[PBEsol] TiW2Al (P4/mmm): min. optical phonon freq. at Γ (imag. as negative) = 130.1 1/cm, ρ_ph(300 K) in the ab plane = 38.48 μΩ-cm, c-axis resistivity due to electron-phonon scattering at 300 K = 8.450 μΩ-cm, electron-phonon coupling strength λ = 0.395, electron mean free path (EMFP) at 300 K = 5.602 nm
[PBEsol] rhombohedral elemental antimony, under biaxial strain of +2% in the (0001) plane, other dimensions fixed: min. optical phonon freq. at Γ (imag. as negative) = 87.07 1/cm
[PET-MAD-S 1.6 (machine-learned potential)] TaNbB2 (#187): min. optical phonon freq. at Γ (imag. as negative) = 184.2 1/cm
[PBEsol] wurtzite cadmium monosulfide: min. optical phonon freq. at Γ (imag. as negative) = 44.09 1/cm, average lattice thermal conductivity at 300 K = 13.88 W/m·K, κ_L perpendicular to c at 300 K = 13.68 W/m·K, c-axis κ_lat at 300 K = 14.27 W/m·K, lattice thermal conductivity (κ_xx + κ_yy + κ_zz)/3 at 300 K with one isotope per element = 14.60 W/m·K [experiment: thermal conductivity 0.2 W/(cm K) (300 K), thermal conductivity 14 W/(m K) (greenockite, in the basal plane), thermal conductivity 16 W/(m K) (greenockite, along c)]
[PBEsol] AgCuAl3 (#156): min. optical phonon freq. at Γ (imag. as negative) = 94.54 1/cm, ρ_ph(300 K) in the ab plane = 11.20 μΩ-cm, c-axis resistivity due to electron-phonon scattering at 300 K = 13.80 μΩ-cm, electron-phonon coupling strength λ = 0.364, electron mean free path (EMFP) at 300 K = 12.01 nm
[Stillinger-Weber (force field)] CdZnS2 (#115), under biaxial strain of +2.4% in the (001) plane, other dimensions fixed: min. optical phonon freq. at Γ (imag. as negative) = 124.4 1/cm
[LDA] SnSi2Ge3 (I-4m2): min. optical phonon freq. at Γ (imag. as negative) = 66.64 1/cm
[TPSS] carbon (C), two-dimensional structure: min. optical phonon freq. at Γ (imag. as negative) = 875.4 1/cm
[PBE] zincblende beryllium monosulfide, under uniaxial strain of -1.5% in the [111] direction: min. optical phonon freq. at Γ (imag. as negative) = 562.6 1/cm
[PET-OMat-S (machine-learned potential)] zincblende SiGe, under biaxial strain of -2.4% in the (001) plane, other dimensions fixed: min. optical phonon freq. at Γ (imag. as negative) = 417.1 1/cm
[PBEsol] LaZn5 (P6/mmm): min. optical phonon freq. at Γ (imag. as negative) = 84.44 1/cm
[LDA] TiCu2Pt (#225): min. optical phonon freq. at Γ (imag. as negative) = 163.5 1/cm
[MACE-MPA-0 (machine-learned potential)] Ti2CuGa (#139): min. optical phonon freq. at Γ (imag. as negative) = 129.3 1/cm
[PBE] NbTaW2 (#123): min. optical phonon freq. at Γ (imag. as negative) = 137.1 1/cm
[PBEsol] rhombohedral silver bismuth diselenide (#166): min. optical phonon freq. at Γ (imag. as negative) = 69.32 1/cm
[PBEsol] tetragonal titanium(II) hydride: min. optical phonon freq. at Γ (imag. as negative) = 1144 1/cm, ρ_ph(300 K) in the ab plane = 24.57 μΩ-cm, c-axis resistivity due to electron-phonon scattering at 300 K = 22.63 μΩ-cm, electron-phonon coupling strength λ = 0.252, electron mean free path (EMFP) at 300 K = 7.275 nm [experiment: TiH2 (Fm-3m): resistivity 71 μΩ cm (polycrystal, 298 K, AC impedance at 10 Hz)]